First-principles data

YRuO3 [#62] by DFT-HSE06 -> calculated bandgap energy 1.79 eV [expt.: band gap = 0.07 eV (temperature dependence of resistivity)]
zinc-blende BeSe [F-43m] by HSE06@PBE -> calculated bandgap energy 3.44 eV [expt.: band gap = 4.2 eV]
NbReSe4 [#187] by DFT (LDA) -> calculated bandgap energy 0.00 eV
MoZn9 [#65] by DFT-r2SCAN -> calculated bandgap energy 0.00 eV
TiSiC2 [P3m1], +2% uniaxial strain along [1-100] by DFT-r2SCAN (remark: doubtful: the k-points may have missed a band edge, or a crossing of bands) -> calculated bandgap energy 1.29 eV
cubic GaAs, ε_[110] = -1.2%, uniaxial by DFT (LDA) -> calculated bandgap energy 0.48 eV [expt.: unstrained GaAs (cubic, F-43m): band gap = 1.4 eV (298 K)]
Cs2Hg2I5Br [#1] by DFT-HSE06 -> calculated bandgap energy 2.83 eV
InAlP2 [#115], (100) plane strained biaxially by +1.6% by DFT-PBEsol -> calculated bandgap energy 1.38 eV [expt.: Al0.5In0.5P (alloy, F-43m): smallest direct gap = 2.61 eV (film, 6e+17 carriers per cm³, p-type cladding layer in laser structure, photoreflectance)]
NaSnSi [#129] by PW91 -> calculated bandgap energy 0.00 eV
Ba2PbBiO6 [#225] by DFT-r2SCAN -> calculated bandgap energy 0.00 eV
Cd4Se3S [#8] by DFT-PBEsol -> calculated bandgap energy 0.61 eV
spinel MnCr2O4 by r2SCAN+U -> calculated bandgap energy 2.84 eV [expt.: band gap = 2.5 eV (single crystal, 10 K, optical conductivity onset from reflectivity)]